{"compound": "C4H9NO4Se", "space_group": "Pc", "method": "r²SCAN+D3(BJ)", "average volume per atom [Å^3/atom]": 10}
{"compound": "La-Cu-Sn compound La2CuSn6", "space_group": "Amm2", "method": "DFT (r2SCAN)", "unit-cell parameter a [Å]": 4.550, "unit-cell parameter b [Å]": 4.497, "cell length c [Å]": 23.82, "theoretical density [g cm⁻³]": 7.181, "⟨dNN⟩ [Å]": 2.846, "minimum distance from Cu to its nearest neighbors [Å]": 2.514}
{"compound": "BiO4I", "space_group": "Pca2_1", "system": "H interstitial defect", "method": "hybrid DFT (HSE06)", "ε(+/−) − Ev [eV]": 2.45, "Ec − ε(+/−) [eV]": 1.09}
{"compound": "Ti-Ta-Ni-Al compound TiTa2NiAl8", "space_group": "Pmm2", "method": "DFT (r2SCAN)", "average volume per atom [Å^3/atom]": 15}
{"compound": "Nb2Nd4Na2K2O13", "space_group": "C2/c", "method": "DFT (r2SCAN)", "average volume per atom [Å^3/atom]": 15, "measured": "volume = 15.31 Å³/atom (294 K, diffraction)"}
{"compound": "tantalum platinum selenide (TaPtSe5)", "space_group": "Cmcm", "system": "2D slab, 2 ML", "method": "N12-SX", "electronic density of states near the Fermi level (within about 0.2 eV) [states/eV per atom]": 0.148}
{"compound": "Ba3SiI2", "space_group": "Fddd", "system": "neutral I vacancy, site 16g at 0.12 0.12 0.38, I-rich", "method": "r²SCAN+rVV10", "unrelaxed formation energy E_f [eV]": 3.80, "change in net magnetisation [μB]": 1}
{"compound": "Mg-Ag-Zn-Ga compound MgAg2Zn2Ga2", "space_group": "C2/m", "method": "DFT (r2SCAN)", "average volume per atom [Å^3/atom]": 17}
{"compound": "Li2Zr3Sn3N", "space_group": "P63/mcm", "method": "DFT (PBEsol)", "shear modulus of elasticity [GPa]": 56, "elastic modulus (E) [GPa]": 140}
{"compound": "Y-Au-Al compound YAu8Al2", "space_group": "C2/m", "method": "DFT (r2SCAN)", "Y 4d orbital occupancy per atom": 2.1, "centroid of the occupied Y 4d PDOS (EF = 0) [eV]": -3.15, "Au 5d orbital occupancy per atom": 9.7, "centroid of the occupied Au 5d PDOS (EF = 0) [eV]": -5.01, "Al 3p orbital occupancy per atom": 2.5, "centroid of the occupied Al 3p PDOS (EF = 0) [eV]": -4.45}
{"compound": "rubidium cobalt molybdenum chloride (RbCoMoCl6)", "space_group": "C2", "method": "r²SCAN+U+rVV10", "absolute value of eQV_zz/h at the cobalt nucleus [MHz]": 84.3, "highest-frequency Co NQR line [MHz]": 18.1, "EFG tensor eigenvalue Vzz for Mo [×10²¹ V/m²]": 0.74, "EFG asymmetry (Mo)": 0.29, "absolute value of eQV_zz/h at the molybdenum nucleus [MHz]": 0.394, "highest-frequency Mo NQR line [MHz]": 0.116}
{"compound": "lanthanum palladium boride (LaPd3B)", "space_group": "P4mm", "method": "DFT (r2SCAN)", "theoretical E_gap [eV]": 0.0}
{"compound": "gadolinium gallium oxide (GdGaO3)", "space_group": "Pnma", "system": "(110)-oriented surface, O termination above a half-occupied layer of O and Gd, from the bulk band edges", "method": "DFT (r2SCAN)", "surface IP [eV]": 7.1}
{"compound": "CuYTeS", "space_group": "P2_1/c", "method": "DFT (r2SCAN)", "minimum Cu–S interatomic distance [Å]": 2.28, "minimum Cu–Te interatomic distance [Å]": 2.59, "minimum Y–S interatomic distance [Å]": 2.78}
{"compound": "InGaSTe", "space_group": "Pm", "system": "+2% biaxial strain in the (001) plane, other dimensions held", "method": "DSH", "theoretical E_gap [eV]": 1.6}
{"compound": "zirconium iron phosphide (ZrFeP)", "space_group": "Pnma", "system": "(001)-oriented surface, Fe termination above P", "method": "DFT (r2SCAN)", "local moment on the iron atoms nearest the surface [μB]": 2.80}